compound; space group; case; functional; remark; result; experimental value
BiCaNa; Pnma; -; DFT (r2SCAN); -; theoretical bandgap energy 0.9 eV; -
KOH·3H₂O; Amm2; -; r²SCAN+rVV10; -; "ρ 1.70 g/cm^3; decomposition energy ΔEd (compound minus competing phases) 36 meV per atom; crystal binding energy relative to isolated atoms 3.56 eV atom⁻¹"; -
antifluorite Li2S; Fm-3m; +4.5% shear strain between [110] and [001]; DFT-PBE; -; min. optical phonon freq. at Γ (imag. as negative) 295.8 1/cm; -
aluminum arsenide; -; +1.5% biaxial strain in the (110) plane; DFT-PBEsol; -; mean atomic volume 23 A^3/atom; unstrained AlAs (F-43m): volume = 22.67 Å³/atom (diffraction)
InAl₃Sb₄; P4̄3m; -; DFT-PBEsol; -; "empirically estimated Vickers hardness 3.977 GPa; longitudinal wave speed cL in a polycrystal 4.308 km s⁻¹; S-wave velocity of the polycrystalline material 2.382 km s⁻¹; elastic-constant Debye temperature TD 252.8 K"; -
Al₂PAs; P3m1; -; DFT (r2SCAN); -; directional harmonic mean hole mass ⟨1/mh*⟩⁻¹ 0.362 mₑ; -
Ga₂TeSe; P3m1; +1.6% biaxial strain in the (0001) plane; PBE+D3(BJ); -; min. optical phonon freq. at Γ (imag. as negative) 21.74 1/cm; -
Al₂BaTeI₆; P1; -; r²SCAN+rVV10; -; "orientation-averaged dn/dp 91.61 10⁻³ per GPa; largest stress-optical coefficient 40.15 per TPa; maximum M2 (longitudinal acoustic mode) 210.9 10⁻¹⁵ s³/kg; maximum n⁷p²/(ρv) for Brillouin scattering 1106.9 10⁻⁹ m² s/kg"; -
Rh₃Mn₂As; P3̄m1; -; DFT (r2SCAN); -; mean atomic volume 14 A^3/atom; -
AgHS; R3m; -; hybrid DFT (HSE06); -; theoretical bandgap energy 1.8 eV; -
beryllium telluride; F4̄3m; -; DFT-PBEsol; -; mean atomic volume 22 A^3/atom; -
AuRbI₃; C2/m; -; r²SCAN+rVV10, averaged at 300 K; -; avg. mh* 0.42 mₑ; -
rock-salt calcium sulfide; Fm3̄m; -; GLLB-SC; -; directional harmonic mean hole mass ⟨1/mh*⟩⁻¹ 0.598 mₑ; -
Ta₂ScLaO₈; P2; -; DFT-PBEsol; -; theoretical Eg^dir 3.989 eV; -
anti-Ruddlesden–Popper Ba₄As₂O; I4/mmm; -; hybrid DFT (HSE06); -; formation energy from the elements -1.6 eV atom⁻¹; -
LiI; P63mc; -; r²SCAN+rVV10; -; mean atomic volume 32 A^3/atom; LiI (Fm-3m): volume = 27.00 Å³/atom (diffraction)
Ca₆As₂PI₃; C2/m; -; DFT-PBEsol; -; formation energy from the elements -1.5 eV atom⁻¹; -
BaSnS₂O₈; P3̄; no spin; DFT-PBE; -; "ρ 3.66 g/cm^3; crystal binding energy relative to isolated atoms 4.77 eV atom⁻¹"; -
AlTi₂B; P6₃/mmc; -; DFT (r2SCAN); without LO-TO splitting; maximum zone-center phonon frequency (no LO-TO splitting) 620 1/cm; -
YLaSeS₂; Cmc2₁; -; hybrid DFT (HSE06); -; theoretical smallest direct gap 1.92 eV; -
Ta₂SiB₂; Pmmn; (001) face; r²SCAN+rVV10; -; electron work function 4.5 eV; -
ZrHfEu₂O₆; Fm3̄m; -; DFT-PBE; -; mean atomic volume 14 A^3/atom; -
PdPrSb; F4̄3m; -; DFT (r2SCAN); 4f moments left out; total magnetic moment per atom 0.0 μB per atom; -
Au₃Ag; Pmmn; -; DFT (r2SCAN); -; "modulus of rigidity (G) 25 GPa; modulus of elasticity in tension 70 GPa"; -